Calculations on tetragonal MnNiAl2 in P4/mmm with PBEsol+SOC yield a magnetic moment of 0.55 μB per atom. In the lab, Ni0.5Mn0.5Al (alloy, Pm-3m) shows a saturation moment per atom of 0.385 μB (4 K, vibrating sample magnetometry).